Computed values

crystal & space group & system & method & result & measured \\
\hline
Pb1 Te4 Zn3 & R3m & - & r2SCAN+rVV10 & theoretical smallest direct gap 1.440 eV & - \\
GaAl2P3 & P3m1 & +2% uniaxial strain along [0001] & HSE06@PBE & theoretical smallest direct gap 2.979 eV & - \\
Ag1 Cd1 P1 S4 & I$\bar{4}$ & - & evGW0@r2SCAN & theoretical smallest direct gap 3.896 eV & - \\
MgSc2GeO6 & R3 & on the lattice of MgSc2SnO6 & evGW0@r2SCAN & theoretical smallest direct gap 6.314 eV & - \\
Cs1 H1 Sn1 & P2$_1$/m & - & HSE03 & theoretical smallest direct gap 1.156 eV & - \\
3R-GaSe & - & - & HSE06+D3 & theoretical smallest direct gap 1.904 eV & band gap = 2.1 eV (Photoluminescence) \\
Cs1 F6 Ge1 Li1 & P312 & (0001) in-plane biaxial strain of +3%, no out-of-plane cell relaxation & HISS & theoretical smallest direct gap 9.592 eV; energy relative to the unstrained cell 5.414 meV/atom; mean in-plane stress, positive in tension 1.587 GPa & - \\
wurtzite InN & P63mc & +3% shear strain between [1-100] and [0001] & HSE06 & theoretical smallest direct gap 0.640 eV & unstrained InN (P63mc): band gap = 0.7 eV (photoluminescence) \\
C1 Cl2 F3 I1 & Cmce & - & rVV10 & theoretical smallest direct gap 1.809 eV & - \\
Cs2 F6 N1 Na1 & Fm$\bar{3}$m & at p = 6 GPa & r2SCAN+D4+SOC & theoretical smallest direct gap 3.319 eV & - \\
ordered MgTe$_{0.75}$Se$_{0.25}$ & Amm2 & - & PBEsol & theoretical smallest direct gap 1.859 eV & - \\
Al3 Ga2 In1 Sb6 & R3 & - & r2SCAN & theoretical smallest direct gap 0.637 eV & - \\